At the B3LYP level, MgCs$_{2}$Ge$_{3}$Se$_{8}$ (space group #19) (remark: it relaxed far from the starting structure) shows a V/N of 37.9 Å^3/atom. In the lab, it shows a volume of 30.95 Å³/atom (293 K, diffraction).
At the HSE06 + SOC level, conduction-band electrons in SnCuLa (space group #194) shows a S at carrier concentration 1e+18 cm⁻³ and T = 900 K of -23 μV K⁻¹, a S at carrier concentration 1e+19 cm⁻³ and T = 900 K of -23 μV K⁻¹, a S at carrier concentration 1e+20 cm⁻³ and T = 900 K of -24 μV K⁻¹ and a S at carrier concentration 1e+21 cm⁻³ and T = 900 K of -30 μV K⁻¹.
According to G₀W₀@r2SCAN, FeRbSiO$_{4}$ (space group #159) (start: r²SCAN) has an E$_{g}$ (G0W0/r2SCAN) of 5.25 eV, a minimum direct quasiparticle gap within a single spin channel (G_0W_0, r²SCAN starting point) of 5.26 eV, an energy separation between spin-up and spin-down conduction band edges from one-shot GW on r2SCAN of 0.00 eV and a VBM spin splitting from G0W0 with an r2SCAN starting point of 0.00 eV.
At the DFT-r2SCAN level, Zn$_{6}$ZrMg$_{2}$ (space group #191) shows a formation energy per atom of -0.17 eV atom⁻¹.
According to DFT-r2SCAN, Y4SiCBi (space group Cmcm) has a d$_{NN}$(Y–C) of 2.38 Å, a d$_{NN}$(Y–Si) of 3.05 Å and a d$_{NN}$(Y–Bi) of 3.09 Å.
At the DFT-r2SCAN level, Sn$_{6}$Fe$_{6}$Y (space group #71) shows a D(E$_{F}$) of 0.38 per eV per atom.
At the DFT-r2SCAN level, AlAg$_{2}$Sr$_{2}$ (space group #12) shows a L* value of 82, a CIELAB red-green coordinate a* of 2, a b* value of -2 and a CIELAB chroma C* of 3.
According to r2SCAN with HSE06 band edges, a lead interstitial (Pb$_{i}$) in PbB$_{4}$O$_{7}$ (space group #31) (remark: further charges may be stable) has a ZPL (h⁺ capture at q = +1) of 3.59 eV, an E$_{rel}$ (h⁺ capture at q = +1) of 0.87 eV, a mean phonon energy E$_{ph}$ for capture of a hole by the +1 charge state of 75 meV, a PL peak position for radiative hole capture by the +1 charge state of 2.71 eV and a full width at half maximum of the emission band at 300 K for hole capture at charge +1 of 0.64 eV.
According to DFT-r2SCAN, WLi$_{2}$SiN$_{4}$ (space group #82) has a N quadrupolar coupling magnitude of 0.663 MHz and a highest pure quadrupole resonance frequency of nitrogen of 0.566 MHz.
At the DFT-r2SCAN level, HfTiCu2Si4 (space group P4mm) shows an average imaginary part of the interband relative permittivity (800–2500 nm) of 27.
At the HSE06 + SOC level, conduction-band electrons in SnCaTeO$_{6}$ (space group #163) shows a peak thermoelectric power factor per relaxation time at 300 K of 2.7 ×10¹⁰ W/(m K² s), a peak thermoelectric power factor per relaxation time at 600 K of 7.5 ×10¹⁰ W/(m K² s) and a peak thermoelectric power factor per relaxation time at 900 K of 14 ×10¹⁰ W/(m K² s).
At the r2SCAN+rVV10 level, C$_{4}$H$_{5}$N$_{3}$BrCl (space group #2) shows a m$_{e}$* of 5.80 m_0.